HSE06 with spin–orbit coupling predicts that n-type carriers in C1 Cd1 F1 O3 Rb1 in P6̄m2 has a thermopower at 600 K for a doping level of 1e+18 cm⁻³ of -477 uV/K, a thermopower at 600 K for a doping level of 1e+19 cm⁻³ of -282 uV/K and a thermopower at 600 K for a doping level of 1e+20 cm⁻³ of -112 uV/K.
r2SCAN+U predicts that Mn1 Na1 O4 V1 in Pnma has a root-mean-square displacement of Na along one axis at 298 K of 0.131 Å, a root-mean-square displacement of Mn along one axis at 298 K of 0.112 Å, a root-mean-square displacement of V along one axis at 298 K of 0.078 Å and a root-mean-square displacement of O along one axis at 298 K of 0.110 Å.
HSE06 hybrid DFT predicts that Hf1 S8 Sn3 in P2 has an atomic volume of 22.0 A^3/atom.
strained cells' levels (r2SCAN, without spin-orbit coupling) predicts that ZnSiSb2 in I-42d has a valence-band deformation potential of 2.1 eV.
r2SCAN meta-GGA gives Fe7Ir in Im-3m a formation energy from the elements of -0.10 eV/atom.
r2SCAN meta-GGA predicts that Cr2 V1 W1 in P4/mmm has a 400–700 nm absorption cross section per volume of a sphere in water in the small-particle limit of 7.7 μm²/μm³ and a 700–1350 nm absorption cross section per volume of a sphere in water in the small-particle limit of 4.5 μm²/μm³.
DFT (PBEsol) gives C1 Si3 in C2/m (-1.5% biaxial strain in the (001) plane) a density of states within about 0.2 eV of the Fermi energy of 0.276 states/eV per atom.
HSE06 hybrid DFT predicts that γ-silicon nitride has a calculated bandgap energy of 4.76 eV. Experiment gives Si3N4 (Fd-3m) a band gap of 4.8 eV (cubic spinel, powder, soft X-ray absorption and emission spectroscopy).
r2SCAN meta-GGA predicts that InSn3 in P21/m has an unscreened plasma frequency of 6.36 eV, an rms electron group velocity at EF of 9.71 ×10⁵ m/s, an electrical resistivity times electron MFP of 12.5 ×10⁻¹⁶ Ω m², a lowest plasma frequency ωp of 5.54 eV, a largest principal plasma frequency of 7.04 eV and a resistivity–mean free path product along the best axis of 10.3 ×10⁻¹⁶ Ω m².
r2SCAN+rVV10 with HSE06 band edges gives a rhombohedral Ba₃As₂O₈(0001)/cubic ZrO₂(111) heterostructure a valence band offset (film relative to the substrate) of 2.15 eV and a conduction band offset (film relative to the substrate) of 3.42 eV.
r2SCAN+rVV10 gives As3 P1 Te4 Y8 in R3̄m an Y 4d PDOS at EF (states/eV/Y atom) of 0.67, an As 4s PDOS at EF (states/eV/As atom) of 0.004, an As 4p PDOS at EF (states/eV/As atom) of 0.073, a P 3p PDOS at EF (states/eV/P atom) of 0.062, a Te 5s PDOS at EF (states/eV/Te atom) of 0.005 and a Te 5p PDOS at EF (states/eV/Te atom) of 0.091.
DFT (PBEsol) gives In3 Ir2 Ta3 in P6̄2m an atomic volume of 18.0 A^3/atom.
HSE06 hybrid DFT gives an Al self-interstitial in Al3 As4 Ga1 in P4̄3m (remark: further charges may be stable) a (+/0) thermodynamic transition level above the valence band edge of 1.88 eV and a (+/0) thermodynamic transition level below the conduction band edge of 0.02 eV.
HSE06 hybrid DFT predicts that Li2BaTe2 in P-3m1 has a calculated smallest direct gap of 3.350 eV.
optB88-vdW predicts that Ca₂CuO₃ (dicalcium cuprate) in Immm has an elastic tensor component C33 of 264 GPa, an elastic tensor component C44 of 104 GPa and an elastic tensor component C66 of 38.8 GPa.
r2SCAN meta-GGA gives V2Mo6Al in C2/m an interband contribution to ε2 at 0.5 eV of 111, an interband contribution to ε2 at 0.75 eV of 84, an interband contribution to ε2 at 1 eV of 66, an interband contribution to ε2 at 1.25 eV of 55, an interband contribution to ε2 at 1.5 eV of 44 and an interband contribution to ε2 at 2 eV of 34.
r2SCAN meta-GGA gives As2 Ru1 Sr1 in P4/nmm a reflectance at a wavelength of 450 nm of 39 %, a reflectance at a wavelength of 550 nm of 54 %, a reflectance at a wavelength of 633 nm of 50 % and a reflectance at a wavelength of 650 nm of 50 %.
r2SCAN+rVV10 predicts that BaSn2Te3 in P-3m1 has a G-modulus of 23.8 GPa, a Young's modulus of elasticity of 59.7 GPa, a Poisson ratio (ν) of 0.25, a ρ of 5.89 g/cc, a B of 40.4 GPa and a universal elastic anisotropy (AU) of 2.6.
r2SCAN with HSE06 band edges gives a La-for-Hg substitution in Cu2 Ge1 Hg1 S3 Se1 in Cm (in the growth that favours it most) a defect formation enthalpy with the Fermi energy at midgap of 1.36 eV.
DFT (PBEsol) gives Heusler PrAu₂In a B0 of 97 GPa.
r2SCAN meta-GGA predicts that ScNi4Ga2 in Fmmm has a Sc 3d PDOS per atom integrated over occupied states of 2.0, an EF-referenced center of mass of the occupied Sc 3d partial DOS of -2.32 eV, a Ni 3d PDOS per atom integrated over occupied states of 8.9, an EF-referenced center of mass of the occupied Ni 3d partial DOS of -1.92 eV, a Ga 4s PDOS per atom integrated over occupied states of 1.2 and an EF-referenced center of mass of the occupied Ga 4s partial DOS of -7.33 eV.
r2SCAN meta-GGA predicts that Pd9CuBi2 in P4/mmm has a mean Bader atomic volume of palladium of 16.2 Å³, a mean Bader atomic volume of copper of 11.8 Å³ and a mean Bader atomic volume of bismuth of 18.3 Å³.
r2SCAN with HSE06 band edges predicts that B vacancy in Ca3(BO3)2 in R-3c has a ZPL position for electron capture by a center of charge -2 of 3.61 eV, a lattice relaxation energy for electron capture by the -2 charge state of 1.42 eV, an average vibrational quantum for electron capture by a centre of charge -2 of 47 meV, a lower limit of the Huang-Rhys parameter for electron capture at q = -2 of 29.8, a classical electron capture barrier ΔEb (initial charge -2) of 0.85 eV and a photoluminescence peak energy for radiative recombination of a conduction-band electron with the defect in charge state -2 of 2.20 eV.
PET-MAD-S 1.6 (machine-learned potential) gives Cu4 Rh1 Zn1 in F4̄3m a polycrystalline shear modulus in the Voigt-Reuss-Hill approximation of 48.62 GPa, an E_VRH of 130.9 GPa, an elastic tensor component C11 of 189.1 GPa, an elastic tensor component C12 of 118.9 GPa, an elastic tensor component C44 of 60.49 GPa and a Poisson's ratio (Voigt–Reuss–Hill average) of 0.347.